Simulation summary

* PtPdSi2 (P21/m, No. 11), -3% biaxial strain in the (100) plane: MACE-MPA-0 (machine-learned potential) volume 14.5 Å³/atom
* Mn2Pd3Au2 (C2/m, No. 12): DFT (r2SCAN) volume 15.7 Å³/atom
* NbPdGe (P-6m2, No. 187): DFT (PBEsol) volume 15.5 Å³/atom
* Ag4Sn2Se5 (R-3m, No. 166): r2SCAN+rVV10 volume 24.8 Å³/atom
* carbon (C) (C2/m, No. 12), +1% uniaxial strain along [100]: MACE-MPA-0 (machine-learned potential) volume 6.2 Å³/atom; vs experiment: unstrained C (Fd-3m): volume = 5.67 Å³/atom (323 K, diffraction)
* Ti3Re2Cd (P4/mmm, No. 123): rev-vdW-DF2 volume 16.2 Å³/atom
* HfZr2CoNi2Al3 (Amm2), -1% biaxial strain in the (001) plane: DFT (r2SCAN) volume 15.5 Å³/atom
* MnTa2Te6 (C2/m, No. 12): r2SCAN+rVV10 volume 26.7 Å³/atom